First-principles data

r²SCAN+rVV10 gives BaBeSi2Te6 (space group P1) a volume per atom of 31.4 Å3/atom.
r2SCAN predicts that Sc3AlC4 (space group Immm) has a ρ of 3.77 g cm⁻³, a cohesion energy of 6.33 eV/atom and a DOS at the Fermi level of 0.22 per eV per atom.
r2SCAN predicts that Ba2BeWO6 (space group Fm-3m) has a volume per atom of 12.3 Å3/atom.
HSE06 predicts that NaBiTi2O6 (space group R3) has a theoretical smallest direct gap of 4.14 eV. In the lab, Bi0.5Na0.5TiO3 (rhombohedral perovskite, R3c) shows a band gap of 3.3 eV.
PBEsol predicts that rock-salt lanthanum monosulfide (space group Fm-3m) has a Debye temperature (elastic) of 313.2 K. As measured, it has a Debye temperature of 276 K (calorimetric, low-temperature specific heat).
HSE06 gives LiBaInAs2 (space group P3m1) a net magnetization of 0.00 μB/atom.
r2SCAN predicts that α-yttrium fluorosulfide (space group P4/nmm) has a bulk elastic modulus of 114 GPa.
r2SCAN predicts that Re5Si3 (space group I4/mcm) has a heat of formation of -0.11 eV/atom. In experiments on it, the formation enthalpy is -157.3 kJ/mol (tetragonal, 298 K, uncertainty 62.8 kJ/mol).
PBE gives LiNbO3 (lithium niobate) (space group C2/c) a heat of formation of -2.54 eV/atom. Experimentally, LiNbO3 (rhombohedral, R3c) has a formation enthalpy of -1342 kJ/mol, or -2.782 eV/atom (powder, 298 K, oxide melt solution calorimetry with thermochemical cycle).
r2SCAN gives Ta10W6PdSe2 (space group I4/mmm) a net magnetization of 0.00 μB/atom.
vdW-DF-cx predicts that K6AsOBr (space group F-43m) has a net magnetization of 0.00 μB/atom.
HSE06 gives La2S3 (space group Pnma) a theoretical bandgap energy of 1.73 eV. In the lab, La2S3 (phase not stated) shows a band gap of 2.77 eV.
r²SCAN+U with independent particles and HSE06's gap, at long wavelengths gives Ni7O8 (space group Fm-3m) (gap: HSE06, wavelength: 589, thickness: 500) an independent-particle refractive index in the long-wavelength limit of 2.34 and a Δn(ω→0) in the IPA of 0.001.
GW (G₀W₀@PBE) predicts that Ta2O5 (tantalum pentoxide) (space group Cmmm) (initial space group Cmmm) has a theoretical lowest direct band-gap energy E_dir of 4.097 eV. Experimentally, Ta2O5 (Amm2) has a band gap of 4.0 eV (powder, diffuse reflectance).
r²SCAN+U+rVV10 gives Mn2I3F (space group C2) a maximum atomic magnetic moment μ_max of 4.00 μ_B, a saturation magnetisation μ_0M_s of 0.00 T and an energy by which FM order is favored over the best competing order of -17 meV per magnetic atom.
PBEsol gives a Sc substitutional on Y in YB2C2 (space group P4/mbm) (1 out of 8) a substitution energy E_sub of 0.56 eV.
HSE06@PBE gives GaBP2 (space group P3m1) (under an applied pressure of 3 GPa) a theoretical lowest direct band-gap energy E_dir of 1.912 eV.
r2SCAN predicts that ZrTaNi2Be2 (space group P-62m) has a net magnetization of 0.00 μB/atom.
HSE (25% exact exchange in Si, 33% in Ge) defect energies with mass action predicts that as-grown Ge:Ga (Ga concentration 10^20.3 cm⁻³, growth at 550 °C) (remark: in holes, at the solubility limit) has a log10 of the doping limit in cm⁻³ of 20.40.
r²SCAN+U+rVV10 gives Rb2CuFeCl6 (space group I4/mmm) a volume per atom of 23.9 Å3/atom.
r²SCAN+rVV10 predicts that Pd5AgSe (space group P4/mmm) has a theoretical bandgap energy of 0.00 eV.
rVV10 gives a two-dimensional crystal of ordered GeS0.5Se0.5 (space group Pmc21) (2 ML) (remark: doubtful) a surface ionization energy of 4.83 eV. In the lab, GeS0.5Se0.5 (alloy, Pnma) shows a surface ionisation energy of 5.6 eV (XPS).
r2SCAN gives a neutral Al vacancy in alpha-lithium aluminate (space group R-3m) (aluminum chemical potential at its upper limit) a defect formation energy of 12.59 eV.
HSE06 gives KHF2 (potassium bifluoride) (space group Pnnm) a theoretical bandgap energy of 8.85 eV.